Calculated properties

1. Gd2Ti2O7 pyrochlore: r²SCAN gap slope with pressure 11.1 meV/GPa, calculated gap slope with log volume -2.24 eV, calculated least direct gap slope with log volume -2.14 eV, log moment slope with log volume 0.03, hydrostatic bulk modulus 202 GPa [lab value: bulk modulus 176 GPa (high-pressure X-ray diffraction)]
2. Bi1 Cr2 O6 Sc1 in R3: r2SCAN+U gap slope with pressure 11.9 meV/GPa, calculated gap slope with log volume -1.99 eV, log moment slope with log volume 0.20, hydrostatic bulk modulus 168 GPa
3. 2H-SiC in P6_3mc: r²SCAN gap slope with pressure -6.7 meV/GPa, calculated gap slope with log volume 1.52 eV, calculated least direct gap slope with log volume -2.28 eV, hydrostatic bulk modulus 228 GPa [lab value: SiC (3C, F-43m): pressure slope of the gap -3.4 meV/GPa (indirect gap, linear coefficient, optical absorption); SiC (β (3C), F-43m): bulk modulus 211 GPa (298 K, from elastic constants)]
4. As1 Ca4 N1 Te1 in Cmcm: r2SCAN+rVV10 gap slope with pressure -43.7 meV/GPa, calculated gap slope with log volume 2.46 eV, calculated least direct gap slope with log volume 1.88 eV, hydrostatic bulk modulus 56.2 GPa
5. Cu6 O8 Sn1 in Fm-3m: r²SCAN gap slope with pressure 2.5 meV/GPa, calculated gap slope with log volume -0.38 eV, calculated least direct gap slope with log volume -0.38 eV, log moment slope with log volume 0.40, hydrostatic bulk modulus 151 GPa
6. Ca1 Li2 O7 Ta2 in I4/mmm: r²SCAN gap slope with pressure 5.1 meV/GPa, calculated gap slope with log volume -0.51 eV, calculated least direct gap slope with log volume 0.45 eV, hydrostatic bulk modulus 100 GPa
7. La2 Mn1 S6 Zr1 in P2_1/c: r²SCAN gap slope with pressure -55.3 meV/GPa, calculated gap slope with log volume 4.09 eV, calculated least direct gap slope with log volume 3.30 eV, log moment slope with log volume 0.10, hydrostatic bulk modulus 74.0 GPa
8. Sr2MoO5 in C2/m: r²SCAN gap slope with pressure -161 meV/GPa, calculated gap slope with log volume 4.84 eV, calculated least direct gap slope with log volume 4.84 eV, hydrostatic bulk modulus 30.0 GPa
9. C9H14ClNO4S2 in P-1: r2SCAN+rVV10 gap slope with pressure -58.2 meV/GPa, calculated gap slope with log volume 0.71 eV, calculated least direct gap slope with log volume 0.47 eV, hydrostatic bulk modulus 12.2 GPa
10. Ba1 Cr1 O4 Y1 in Pnma: r2SCAN+U gap slope with pressure -2.2 meV/GPa, calculated gap slope with log volume 0.32 eV, calculated least direct gap slope with log volume 0.32 eV, log moment slope with log volume 0.22, hydrostatic bulk modulus 143 GPa
11. Ag1 La5 S8 in I-4: r²SCAN gap slope with pressure -24.0 meV/GPa, calculated gap slope with log volume 1.67 eV, calculated least direct gap slope with log volume 1.70 eV, hydrostatic bulk modulus 69.7 GPa
12. La3NbO4Se2F2 in Pnma: r²SCAN gap slope with pressure 3.7 meV/GPa, calculated gap slope with log volume -0.37 eV, calculated least direct gap slope with log volume -0.37 eV, hydrostatic bulk modulus 101 GPa
13. Cu1 Nd1 O1 Te1 in P4/nmm: r²SCAN (remark: 4f levels left out) gap slope with pressure 23.3 meV/GPa, calculated gap slope with log volume -1.73 eV, calculated least direct gap slope with log volume 2.10 eV, hydrostatic bulk modulus 74.5 GPa
14. As3 H5 O10 in P-1: r2SCAN+rVV10 gap slope with pressure 40.9 meV/GPa, calculated gap slope with log volume -1.14 eV, calculated least direct gap slope with log volume -1.10 eV, hydrostatic bulk modulus 27.9 GPa
15. CaTaWO6 in P42nm: r2SCAN+U gap slope with pressure -7.3 meV/GPa, calculated gap slope with log volume 1.35 eV, log moment slope with log volume 0.28, hydrostatic bulk modulus 186 GPa
16. ordered Sr0.25Ca0.75S in Cmmm: r²SCAN gap slope with pressure -37.5 meV/GPa, calculated gap slope with log volume 2.21 eV, calculated least direct gap slope with log volume 2.21 eV, hydrostatic bulk modulus 58.8 GPa
17. C5H3CuN5O2 in C2/c: r2SCAN+rVV10 gap slope with pressure -14.4 meV/GPa, calculated gap slope with log volume 0.18 eV, calculated least direct gap slope with log volume 0.18 eV, log moment slope with log volume 0.05, hydrostatic bulk modulus 12.6 GPa
18. ZnS in P3m1: r²SCAN gap slope with pressure 59.2 meV/GPa, calculated gap slope with log volume -4.64 eV, calculated least direct gap slope with log volume -4.64 eV, hydrostatic bulk modulus 78.5 GPa [lab value: ZnS (cubic ZnS type, F-43m): bulk modulus 76 GPa (mean cation polyhedral modulus, equals crystal's by symmetry); ZnS (phase not stated): pressure slope of the gap 65 meV/GPa (direct gap E0)]
19. Mo1 O4 Sc1 in Pbcn: r2SCAN+U gap slope with pressure -11.8 meV/GPa, calculated gap slope with log volume 2.17 eV, calculated least direct gap slope with log volume 1.01 eV, log moment slope with log volume 0.32, hydrostatic bulk modulus 184 GPa
20. Ge2 Ru1 in C2/m: r²SCAN gap slope with pressure 6.7 meV/GPa, calculated gap slope with log volume -0.96 eV, calculated least direct gap slope with log volume -2.05 eV, hydrostatic bulk modulus 143 GPa
21. trigonal Te: r2SCAN+rVV10 gap slope with pressure -153 meV/GPa, calculated gap slope with log volume 3.12 eV, calculated least direct gap slope with log volume 3.21 eV, hydrostatic bulk modulus 20.4 GPa [lab value: pressure slope of the gap -203.4 meV/GPa (direct, from exponential fit to pressure dependence, optical transmission), bulk modulus 23.02 GPa (hexagonal)]
22. O8 Pa2 Te1 in C2/m: r²SCAN gap slope with pressure 13.8 meV/GPa, calculated gap slope with log volume -2.06 eV, hydrostatic bulk modulus 150 GPa
23. Ba2 O6 Rh1 Sr1 in Fm-3m: r²SCAN gap slope with pressure 9.2 meV/GPa, calculated gap slope with log volume -1.02 eV, calculated least direct gap slope with log volume -1.02 eV, log moment slope with log volume 0.12, hydrostatic bulk modulus 111 GPa
24. Nb1 O5 Se1 in P1: r2SCAN+rVV10 gap slope with pressure -38.2 meV/GPa, calculated gap slope with log volume 1.48 eV, calculated least direct gap slope with log volume 1.97 eV, hydrostatic bulk modulus 38.7 GPa
25. Cs2 H2 O14 P4 Si1 in P-1: r²SCAN gap slope with pressure 148 meV/GPa, calculated gap slope with log volume -3.16 eV, calculated least direct gap slope with log volume -3.23 eV, hydrostatic bulk modulus 21.4 GPa
26. C8H10ClN3O in P-1: r2SCAN+rVV10 gap slope with pressure -63.3 meV/GPa, calculated gap slope with log volume 0.85 eV, calculated least direct gap slope with log volume 0.97 eV, hydrostatic bulk modulus 13.4 GPa
27. perovskite LaErO3: r²SCAN (remark: 4f levels left out) gap slope with pressure 10.2 meV/GPa, calculated gap slope with log volume -1.56 eV, calculated least direct gap slope with log volume -1.73 eV, hydrostatic bulk modulus 153 GPa
28. Cr1 Rb1 Se4 Sn1 in Pm: r2SCAN+rVV10 gap slope with pressure -24.4 meV/GPa, calculated gap slope with log volume 0.74 eV, calculated least direct gap slope with log volume -0.63 eV, log moment slope with log volume 0.25, hydrostatic bulk modulus 30.3 GPa
29. Ba1 Cu1 O8 S2 in P-1: r²SCAN gap slope with pressure -50.9 meV/GPa, calculated gap slope with log volume 2.61 eV, calculated least direct gap slope with log volume 2.60 eV, log moment slope with log volume 0.04, hydrostatic bulk modulus 51.2 GPa
30. K3 Mo1 O7 P1 in C2/m: r²SCAN gap slope with pressure 38.1 meV/GPa, calculated gap slope with log volume -1.48 eV, calculated least direct gap slope with log volume -1.75 eV, hydrostatic bulk modulus 38.8 GPa
31. Ca1 Se2 Sn1 in P4/nmm: r2SCAN+rVV10 gap slope with pressure -54.3 meV/GPa, calculated gap slope with log volume 2.95 eV, calculated least direct gap slope with log volume 2.86 eV, hydrostatic bulk modulus 54.3 GPa
32. Hf1 Ni1 O6 Sr2 in Fm-3m: r2SCAN+U gap slope with pressure 26.0 meV/GPa, calculated gap slope with log volume -4.69 eV, calculated least direct gap slope with log volume -4.70 eV, hydrostatic bulk modulus 180 GPa